Computed values

## In3GaS6 (space group R3)
r²SCAN results
average volume per atom: 21.2 Å^3/atom

## In4NAs3 (space group P3m1), at p = 1.5 GPa
HISS results
average volume per atom: 23.9 Å^3/atom

## ordered SnS0.2Te0.8 (space group Imm2), at p = 8 GPa
r²SCAN results
average volume per atom: 27.1 Å^3/atom

## Ca2AgTaO6 (space group P21/m)
r²SCAN results
average volume per atom: 12.9 Å^3/atom

## NbWRu6Si4 (space group I4/mmm)
r²SCAN results
average volume per atom: 13.3 Å^3/atom

## NiFe2Cl6 (space group C2)
r²SCAN+U+rVV10 results
average volume per atom: 21.0 Å^3/atom

## NaCl-type plutonium monoantimonide, +2.25% biaxial strain parallel to (001)
mBEEF results
average volume per atom: 31.3 Å^3/atom
experimental value: unstrained PuSb (Fm-3m): volume 30.15 Å³/atom (diffraction)

## Ga2Al4AsP5 (space group P3m1)
r²SCAN results
average volume per atom: 20.8 Å^3/atom

## ThCr2Si2-type SrCo2Si2, +1% biaxial strain parallel to (001)
HSE12 results
average volume per atom: 16.3 Å^3/atom

## Mg2Pb5S5Se2 (space group Cm), -1% uniaxial strain parallel to [010]
PET-MAD-S 1.6 (machine-learned potential) results
average volume per atom: 24.8 Å^3/atom

## lanthanum pentaphosphide (space group P21/m)
r²SCAN results
average volume per atom: 21.9 Å^3/atom

## Ni2Fe3V(PO4)6 (space group R3)
r²SCAN+U results
average volume per atom: 11.8 Å^3/atom

## Ce3InS6 (space group P21212)
r²SCAN results
average volume per atom: 23.4 Å^3/atom

## Ac2InGe2 (space group P4/mbm)
PBEsol results
average volume per atom: 28.1 Å^3/atom

## strontium pyroantimonate weberite
r²SCAN results
average volume per atom: 13.6 Å^3/atom

## MgScRh (space group I4mm)
PBEsol results
average volume per atom: 18.1 Å^3/atom

## Y4Co3Zn (space group Pmm2), -0.5% biaxial strain parallel to (010)
MACE-MPA-0 (machine-learned potential) results
average volume per atom: 21.0 Å^3/atom

## C18H18Br2N2O2 (space group P-1)
r²SCAN+rVV10 results
average volume per atom: 9.9 Å^3/atom
experimental value: volume 10.70 Å³/atom (296 K, diffraction)

## SmH2I (space group R-3m)
r²SCAN+rVV10 results
average volume per atom: 18.7 Å^3/atom

## iron thioaluminate (space group P-3m1)
r²SCAN+rVV10 results
average volume per atom: 19.9 Å^3/atom

## SrCaCoF6 (space group P-31c)
r²SCAN+U results
average volume per atom: 15.5 Å^3/atom

## Sc2WSi2 (space group P4/mbm)
r²SCAN results
average volume per atom: 17.1 Å^3/atom

## KFe2VCl8 (space group P-1)
r²SCAN+U+rVV10 results
average volume per atom: 25.1 Å^3/atom

## HfTaIn4 (space group P4/mmm), -2% biaxial strain parallel to (001)
r²SCAN results
average volume per atom: 21.6 Å^3/atom